Calculated properties

Q: What does r2SCAN give for tetragonal Hf5NbZn4 [#123]?
A: The states at the Fermi level per eV per atom of its element (Hf 5d) is 0.79, the states at the Fermi level per eV per atom of its element (Nb 4d) is 1.67 and the states at the Fermi level per eV per atom of its element (Zn 3d) is 0.013.

Q: What does r2SCAN+rVV10 give for amorphous Zr0.92Hf0.08O2 (remark: a learned potential made the glass)?
A: The mean Born charge (Hf) is 5.08 e, the mean Born charge (O) is -2.59 e and the mean Born charge (Zr) is 5.18 e.

Q: What does r2SCAN give for tetragonal Ti9Ge7 [#121]?
A: The bulk modulus is 138 GPa.

Q: What does MACE-MPA-0 (machine-learned potential) give for orthorhombic SrPtO3 [#63]?
A: The formation energy is -1.66 eV per atom.

Q: What does MACE-MPA-0 (machine-learned potential) give for CaLaRu2Sn2 [P4mm] (+4.5% biaxial strain in the (001) plane, other dimensions held)?
A: The lowest optical phonon at the zone centre (negative if imaginary) is 61.20 cm⁻¹.

Task: estimate the PET-MAD, in a cluster expansion on structures that the potential relaxed and DFT didn't result for Zr6CuBi2 [P-62m] (pair: Bi Cu).
Answer: share of antisites at 1000 K by a learned potential's cluster expansion 0.0 % and ordering energy by a learned potential's cluster expansion 103 meV per atom

Q: What does r2SCAN give for monoclinic Ag5SbS4(010) [#9]?
A: The surface energy is 0.34 J/m².

Q: What does r2SCAN give for monoclinic ordered Zr0.5Ti0.5Si [#11]?
A: The bulk modulus is 149 GPa.

Task: estimate the r2SCAN result for Ca4Pd7Au6 [Im-3m].
Answer: colour CIELAB (L*) 74, colour CIELAB (a*) 2, colour CIELAB (b*) -3 and colour CIELAB (C*) 3

Q: What does r2SCAN+rVV10 give for La2SnO [I-42d]?
A: The density is 6.29 g/cm³, the energy above competing phases is 201 meV/atom and the cohesive energy is 5.59 eV/atom.

Task: estimate the r2SCAN result for Y3Rh3InSn2 [Amm2].
Answer: computed band gap 0.00 eV

Q: What does r2SCAN give for orthorhombic SrIn [#63]?
A: The nearest neighbours (In–In) is 3.08 Å and the nearest neighbours (Sr–In) is 3.47 Å.

Task: estimate the PBEsol result for rhombohedral ordered Zn0.5Mg0.5Se0.25Te0.75 [#160] (+2% uniaxial strain along [11-20]).
Answer: energy relative to the unstrained cell 1.765 meV/atom and uniaxial stress, positive in tension 0.974 GPa

Task: estimate the LDA result for Ag2SnAs2 [P-3m1] (remark: doubtful: it includes the strain energy of another functional's geometry).
Answer: formation energy 0.12 eV per atom

Task: estimate the r2SCAN result for cubic Rh3BiH [#221].
Answer: volume 13.2 Å³ per atom

Q: What does OFR2 give for β-gallium(II) telluride?
A: The computed widest gap near the Fermi level is 0.440 eV and the computed gap between filled and empty levels is 0.440 eV.
Measurements on GaTe (P63/mmc) find a smallest direct gap of 1.45 eV (film, optical transmission).

Q: What does r2SCAN+rVV10 give for monoclinic Cu2CdGeTe3Se [#8]?
A: The formation energy is -0.24 eV per atom.

Q: What does r2SCAN give for hexagonal Sc2Fe3Rh [#194]?
A: The mean Bader basin volume (Sc) is 11.2 Å³, the mean Bader basin volume (Fe) is 15.7 Å³ and the mean Bader basin volume (Rh) is 21.9 Å³.

Task: estimate the r2SCAN+SOC result for monoclinic ordered LuTa0.5Nb0.5Se4 [#5].
Answer: formation energy -1.23 eV per atom

Q: What does HSE06 + spin-orbit coupling give for holes in BaBi2O5 [Cmcm]?
A: The highest power factor over relaxation time (with a coefficient of at least 100 microvolt per K, 300 K) is 10 ×10¹⁰ W/(m K² s) and the highest power factor over relaxation time (with a coefficient of at least 100 microvolt per K, 600 K) is 27 ×10¹⁰ W/(m K² s).

Task: estimate the LDA result for cubic NbIrSi [#216].
Answer: lowest optical phonon at the zone centre (negative if imaginary) 239.4 cm⁻¹

Task: estimate the r2SCAN+rVV10 result for monoclinic Y6AsTe2Se3 [#12].
Answer: permittivity at 633 nm (ε1) -1.6 and permittivity at 633 nm (ε2) 3.9

Q: What does r2SCAN+rVV10 give for monoclinic Fe3Co7(201) [#12]?
A: The work function is 4.48 eV.

Task: estimate the r2SCAN + spin-orbit coupling result for hole-type charge carriers in monoclinic ordered MgSnAs0.5P1.5 [#5].
Answer: Seebeck coefficient at 600 K (doping 1e+18 per cm³) 638 μV/K, Seebeck coefficient at 600 K (doping 1e+19 per cm³) 442 μV/K, Seebeck coefficient at 600 K (doping 1e+20 per cm³) 259 μV/K and Seebeck coefficient at 600 K (doping 1e+21 per cm³) 114 μV/K